## YZr2SbO4 (P4/mmm, tetragonal)
r²SCAN results
energy above competing phases: 58 meV/atom
states at Fermi level: 0.21 per eV per atom

## BaMg2Pb2 (I4/mmm, tetragonal)
r²SCAN results
formation energy: -0.5 eV per atom

## BaPbSnO3 (P21/m)
r²SCAN results
formation energy: -1.7 eV per atom

## Cs2AgSbCl6 double perovskite (Fm-3m)
WC results
hole mass (harmonic mean over directions): 0.349 m_e

## ordered WS0.5Se1.5 (C2/m, monoclinic), nanosheet, layer count 2
optB88-vdW results
cleavage energy: 0.4 J/m²

## HfTa3Te6 (Cm, monoclinic)
r²SCAN+rVV10 results
formation energy: -0.5 eV per atom

## BaMn2O(PO4)2 (C2)
r²SCAN+U results
remark: the magnetic order is undecided
net magnetic moment: 0.6 μB per atom

## PtPdTe2Se2 (Pm, monoclinic), nanosheet, layer count 2
PBE+D3(BJ) results
cleavage energy: 1.0 J/m²

## scheelite-type sodium perrhenate
r²SCAN results
net magnetic moment: 0.0 μB per atom

## D022 tantalum trialuminide (I4/mmm, tetragonal), pressurized to 6 GPa
r²SCAN results
remark: doubtful
resistivity from phonons at 300 K (in the basal plane): 18.88 μΩ cm
resistivity from phonons at 300 K (along c): 20.37 μΩ cm
electron-phonon coupling constant λ: 0.092
electrons' mean free path at 300 K: 40.50 nm
measured: TaAl3 (I4/mmm) at ambient pressure: resistivity = 141.9 μΩ cm

## Be4SeF6 (F-43m, cubic)
r²SCAN+rVV10 results
net magnetic moment: 0.0 μB per atom

## ordered WTe0.25Se1.75, nanosheet
LDA results
energy of mixing from WTe2 and WSe2 as such sheets: -4.002 meV/atom

## zinc-blende ZnTe
GGA-PBEsol results
shear modulus (Hill average): 24.16 GPa
Young's modulus (Hill average): 62.62 GPa
elastic constant C11: 72.13 GPa
elastic constant C12: 40.65 GPa
elastic constant C44: 32.20 GPa
Poisson's ratio (Hill average): 0.296
measured: shear modulus = 23 GPa (polycrystal, 298 K), Young's modulus = 61.1 GPa, C11 = 71.3 GPa (cubic), C12 = 40.9 GPa (cubic), C44 = 31.3 GPa (298 K), Poisson's ratio = 0.31

## NaDyPb2 (P4/mmm)
r²SCAN results
density: 8.86 g/cm³
energy above competing phases: 70 meV/atom
states at Fermi level: 0.50 per eV per atom

## CuSiNS (Pca21, orthorhombic)
r²SCAN results
density: 4.05 g/cm³
energy above competing phases: 89 meV/atom
cohesive energy: 4.82 eV/atom

## BaAg2Ge2 (I4/mmm, tetragonal)
GGA-PBEsol results
formation energy: -0.4 eV per atom

## NiIr (I41/amd)
GGA-PBE results
net magnetic moment: 0.0 μB per atom

## TaPt2Al (P4/mmm, tetragonal)
r²SCAN results
volume: 15 Å³ per atom

## CaSc2Se4 (P2/m, monoclinic)
r²SCAN+rVV10 results
Fröhlich coupling α of the electrons: 1.25
binding of the electrons' large polaron: 44.3 meV
Fröhlich coupling α of the holes: 1.15
binding of the holes' large polaron: 40.6 meV
mean energy of the longitudinal polar phonons: 35 meV
static permittivity behind the polarons: 16.1

## Ca2PdBr6 (C2/m, monoclinic)
r²SCAN+rVV10 results
net magnetic moment: 0.0 μB per atom

## rock-salt tin selenide (Fm-3m, cubic), Sn-site Ag (Ag_Sn), site fraction 1/16
r²SCAN results
remark: doubtful: it includes the strain energy of another functional's geometry
substitution energy: 0.4 eV

## Pb2HgCrO6 (P-1, triclinic)
r²SCAN results
density: 7.53 g/cm³
energy above competing phases: 15 meV/atom
cohesive energy: 4.08 eV/atom

## HfNi2Si2 (I4/mmm, tetragonal), (100) slab, 7.4 Å thick film
GGA-PBE results
density of states within about 0.2 eV of the Fermi level: 0.859 states/eV per atom

## ThZnAs2 (I4/mcm, tetragonal)
r²SCAN results
density: 8.63 g/cm³
cohesive energy: 4.18 eV/atom
states at Fermi level: 0.189 per eV per atom

## CoFeF6 (P21/c)
r²SCAN+U results
formation energy: -2.4 eV per atom

## KNaPdTe2 (Pmmn)
HSE results
calculated band gap: 0.6 eV

## Li6Ni5O5F6 (I4/mmm, tetragonal)
r²SCAN+U results
volume: 9 Å³ per atom

## Co3NiSi8 (Pm-3m, cubic)
GGA-PBEsol results
remark: doubtful
energy of mixing from CoSi2 and NiSi2 in the Fm-3m structure: -23.39 meV/atom

## A15 trichromium silicide
LDA results
volume: 11 Å³ per atom
measured: volume = 11.81 Å³/atom (diffraction)

## YNiSb (F-43m), at 3 GPa
TASK results
calculated smallest direct gap: 1.512 eV

## Na5SnSb (R3m, rhombohedral)
r²SCAN results
density: 3.16 g/cm³
cohesive energy: 1.92 eV/atom
states at Fermi level: 0.313 per eV per atom

## norsethite BaMgC2O6 (R-3m, rhombohedral), (11-20) slab, 10.1 Å thick film
r²SCAN results
surface electron affinity: 2.4 eV